{"compound": "monoclinic In2Zn3Ag8", "space_group": "P2/m, monoclinic", "method": "DFT (r2SCAN)", "main component Vzz of the EFG tensor at In [×10²¹ V/m²]": -5.13, "(Vxx − Vyy)/Vzz at the In site": 0.08, "magnitude of e²qQ/h at the In site [MHz]": 95.8, "frequency of the uppermost In NQR line [MHz]": 16.0}
{"compound": "KBaBiO4", "space_group": "P4/nmm", "method": "hybrid DFT (HSE06)", "calculated smallest direct band-gap energy Eg,dir [eV]": 2.66}
{"compound": "monoclinic Ga2HgS2Se2", "space_group": "C2, monoclinic", "method": "DFT (PBEsol)", "vt (polycrystal) [km/s]": 1.962, "Debye temperature (elastic) [K]": 226.1}
{"compound": "rhombohedral Al6Si5", "space_group": "R-3c, rhombohedral", "method": "revPBE0", "calculated min. direct gap [eV]": 2.037}
{"compound": "tetragonal Al4Zn4Mg5", "space_group": "I4/m, tetragonal", "method": "DFT (r2SCAN)", "main component Vzz of the EFG tensor at Zn [×10²¹ V/m²]": 0.86, "(Vxx − Vyy)/Vzz at the Zn site": 0.22, "magnitude of e²qQ/h at the Zn site [MHz]": 2.55, "frequency of the uppermost Zn NQR line [MHz]": 0.757, "main component Vzz of the EFG tensor at Al [×10²¹ V/m²]": 0.88, "(Vxx − Vyy)/Vzz at the Al site": 0.33}
{"compound": "monoclinic C3H6NO5PZn", "space_group": "P21/c, monoclinic", "measured": "volume = 9.87 Å³/atom (293 K, diffraction)", "method": "r²SCAN+rVV10", "V/N [Å3/atom]": 10}
{"compound": "tetragonal Ga4PtSr2Ge3", "space_group": "P-4m2, tetragonal", "method": "DFT (r2SCAN)", "electronic density of states N(EF) with SO coupling [per eV per atom]": 0.26}
{"compound": "Cd3ZnSe4", "space_group": "I-42m", "method": "DFT (LDA)", "lowest optical phonon frequency at Γ (imaginary shown as negative) [cm-1]": 45.54}
{"compound": "orthorhombic magnesium metasilicate perovskite", "system": "n-type conduction", "method": "HSE06 + SOC", "Seebeck coefficient α for a doping density of 1e+18/cm³ at 900 K [μV K⁻¹]": -530, "Seebeck coefficient α for a doping density of 1e+19/cm³ at 900 K [μV K⁻¹]": -333, "Seebeck coefficient α for a doping density of 1e+20/cm³ at 900 K [μV K⁻¹]": -152}
{"compound": "BaPdO3", "space_group": "R-3", "system": "on the lattice of CaPdO3", "method": "DFT (r2SCAN)", "⟨dNN⟩ [Å]": 2.060, "mean distance between the barium site and the 6 closest atoms [Å]": 2.488}
{"compound": "La2Rh2Ga", "space_group": "Cmce", "method": "DFT (r2SCAN)", "SC transition temperature (mu star = 0.10) [K]": 9.6, "SC transition temperature (mu star = 0.16) [K]": 7.3}
{"compound": "trigonal Hf3TeS5", "space_group": "P31m, trigonal", "method": "r²SCAN+rVV10", "net magnetic moment μ [μ_B/atom]": 0.0}
{"compound": "La8GeSe3S4", "space_group": "R-3m", "method": "r²SCAN+rVV10", "La 5d projected DOS at the Fermi level (states/eV per La atom)": 0.65, "La 4f projected DOS at the Fermi level (states/eV per La atom)": 0.15, "Ge 4s projected DOS at the Fermi level (states/eV per Ge atom)": 0.001, "Ge 4p projected DOS at the Fermi level (states/eV per Ge atom)": 0.18, "Se 4p projected DOS at the Fermi level (states/eV per Se atom)": 0.062, "S 3p projected DOS at the Fermi level (states/eV per S atom)": 0.049}
{"compound": "YH2–InGaAs2(110) interface", "method": "r²SCAN with HSE06 band edges", "remark": "this method failed its lab check", "ΦBn [eV]": -0.12, "ΦBp [eV]": 0.64}
{"compound": "orthorhombic K3ErSi3O10H2", "space_group": "Pnma, orthorhombic", "system": "K vacancy (V_K), crystallographic site 8d, x/a = 0.14, y/b = 0.02, z/c = 0.41", "method": "r²SCAN with HSE06 band edges", "remark": "further charges may be stable; 4f levels left out", "acceptor ionization energy (0/1-) [eV]": 1.73, "(0/1-) level's depth below the conduction band minimum [eV]": 4.81}
{"compound": "(1-10) triclinic C8H8NO9Pr surface", "space_group": "P-1, triclinic", "system": "outermost layer a half layer of H, subsurface C, H, HO, 2 H, CO, C and CHO3, from the bulk band edges", "method": "r²SCAN+rVV10", "remark": "4f levels left out", "surface ionisation energy [eV]": 5.6}
{"compound": "orthorhombic Na5AlO4 (pentasodium aluminate)", "space_group": "Pmmn, orthorhombic", "method": "DFT (r2SCAN)", "main component Vzz of the EFG tensor at Al [×10²¹ V/m²]": 0.82, "(Vxx − Vyy)/Vzz at the Al site": 0.43, "magnitude of e²qQ/h at the Al site [MHz]": 2.92, "frequency of the uppermost Al NQR line [MHz]": 0.846}
{"compound": "orthorhombic AuRb2Br3Cl", "space_group": "Amm2, orthorhombic", "method": "hybrid DFT (HSE06)", "lowest optical phonon frequency at Γ (imaginary shown as negative) [cm-1]": 47.56}
{"compound": "orthorhombic InCdTl2Cl5", "space_group": "Immm, orthorhombic", "method": "r²SCAN+rVV10", "E_hull [meV/atom]": 91, "atomisation energy per atom [eV atom⁻¹]": 2.87, "mass density [g/cm³]": 4.93, "heat of formation with spin-orbit effects included [eV atom⁻¹]": -1.135}
{"compound": "monoclinic Cu2Ni4Y3", "space_group": "C2/m, monoclinic", "method": "DFT (r2SCAN)", "CIE L*": 80, "a*": 0.00, "b*": 2, "C*ab": 2}
{"compound": "F-43m CdS(110) on I-42d CdGeAs2(110)", "method": "r²SCAN+rVV10 with HSE06 band edges", "remark": "not checked against measurements", "VBO (CdS relative to CdGeAs2) [eV]": -1.39, "CBO (CdS relative to CdGeAs2) [eV]": 0.26}
{"compound": "Na13Cd2", "space_group": "P-1", "system": "(11-2) surface", "method": "r²SCAN+rVV10", "surface energy γ [J/m²]": 0.3}
{"compound": "ScCu2Ga3", "space_group": "Immm", "method": "DFT (r2SCAN)", "CIE L*": 83, "a*": 1, "b*": 1, "C*ab": 1}
{"compound": "monoclinic AuSc2Ge", "space_group": "P21/m, monoclinic", "method": "DFT (r2SCAN)", "V/N [Å3/atom]": 20}